DFT results

Formula; Symmetry; Case; Theory; Calculated VBM–CBM gap [eV]; experimental value
Sn2Na3ClF6; R-3c; -; r2SCAN+D3; 3.58; optical gap 3.88 eV (UV-vis-NIR diffuse reflectance edge)
Hf3ZrO8; P-4m2; -3% biaxial strain in the (001) plane; GW (G₀W₀@PBE); 6.13; -
calcium metaborate-I; -; -; HSE; 7.15; -
ordered Ga0.25Al0.75As; P-3m1; -; HSE12s; 0.00; Ga0.25Al0.75As (alloy, F-43m): band gap 2.0 eV (300 K, indirect, Schottky barrier photoresponse)